Calculated properties

In the lab, Co3B (Pnma) shows a band gap of 0 eV (a metal, no gap). hybrid DFT (HSE06) gives tricobalt boride (Co3B) (No. 63) a computed bandgap of 0.0 eV. In experiments on SnO2 (rutile, P42/mnm), the band gap is 3.7 eV (0 K). CAM-B3LYP gives tin dioxide (SnO2) (No. 61) (remark: doubtful: this method may have relaxed the cell to another structure than the given one) a computed bandgap of 5.5 eV. DFT (r2SCAN) gives LiSr2CuP2 (P-6m2) a computed bandgap of 0.9 eV. In experiments on unstrained Ni3In (P63/mmc), the band gap is 0 eV (a metal, no gap). DFT (LDA) gives D019 Ni3In (uniaxial strain ∥ [1-100]: -1.6%) a computed bandgap of 0.0 eV. hybrid DFT (HSE06) gives Mn2Ti3AlS8 (R-3m) (remark: doubtful) a computed bandgap of 1.4 eV. DFT (PBEsol) predicts that BaSrO4 (Cmmm) (+1% biaxial strain in the (100) plane) has a computed bandgap of 2.4 eV. hybrid DFT (HSE06) predicts that (VO)2F4·3H2O (No. 15) has a computed bandgap of 4.5 eV. hybrid DFT (HSE06) predicts that Ir5Ni7 (No. 156) has a computed bandgap of 0.0 eV.